With DFT-r2SCAN, we obtain for orthorhombic perovskite CrScO3 a formation energy of -3.13 eV per atom. Calculations on ordered In0.25Al0.75P in P-4m2 with PBEsol+D3 (remark: doubtful: it includes the strain energy of another functional's geometry) yield a formation energy of -0.48 eV per atom. Calculations on NbAu2CuS4 in P-42m with DFT-r2SCAN yield a formation energy of -0.51 eV per atom. With DFT-r2SCAN, we obtain for TaCsF6 in Cmmm a formation energy of -3.52 eV per atom. With DFT-r2SCAN, we obtain for Sr6HgIn4 in P4/mmm a formation energy of -0.48 eV per atom. With r2SCAN+D4, we obtain for Si2SbH7 in Pmn2_1 a formation energy of 0.07 eV per atom. Calculations on Co6YbGe6 in P6/mmm with DFT-r2SCAN yield a formation energy of -0.18 eV per atom. With DFT-r2SCAN, we obtain for Sn2Ir in Fm-3m a formation energy of -0.30 eV per atom. Calculations on ordered Cs0.5Na0.5Cu3S2 in P1 with r2SCANh yield a formation energy of -0.59 eV per atom. Calculations on La5YF18 in C2 with DFT-r2SCAN yield a formation energy of -4.49 eV per atom. Calculations on CuLaRaSe3 in Cmcm with DFT-r2SCAN yield a formation energy of -1.84 eV per atom. With DFT-r2SCAN, we obtain for RbZnAlP2 in I-4m2 a formation energy of -0.65 eV per atom. With optB88-vdW, we obtain for CaGeI4 in P2_1/m a formation energy of -1.03 eV per atom. With r2SCAN+rVV10, we obtain for Zn2Li4Rb2Te7 in C2/m a formation energy of -0.86 eV per atom. Calculations on Cu2Sr2O5 in Pmmm with DFT-r2SCAN yield a formation energy of -1.74 eV per atom. Calculations on CrKTe in P4/nmm with r2SCAN+rVV10 yield a formation energy of -0.62 eV per atom. With r2SCAN+rVV10, we obtain for PtPS in C2/c a formation energy of -0.61 eV per atom. Calculations on NaLuO2 in C2/c with DFT-r2SCAN yield a formation energy of -3.06 eV per atom. With r2SCAN+rVV10, we obtain for AsTe4I in P3m1 a formation energy of -0.01 eV per atom. Calculations on GaBAl4N6 in Cm with DFT (LDA) (remark: doubtful: it includes the strain energy of another functional's geometry) yield a formation energy of -1.41 eV per atom. Calculations on ilmenite SnTiO3 with DFT-r2SCAN yield a formation energy of -2.55 eV per atom. Calculations on AlCuTi2 in P4/mmm with DFT-PBE yield a formation energy of -0.26 eV per atom. Measurements on Ca2Fe2O5 (Pnma) find a formation enthalpy of -2140 kJ/mol (298 K, thermochemical tables). Calculations on Ca2Fe2O5 in Ima2 with DFT-r2SCAN yield a formation energy of -2.42 eV per atom. Calculations on GaPtMg in Pnma with DFT-r2SCAN yield a formation energy of -0.78 eV per atom.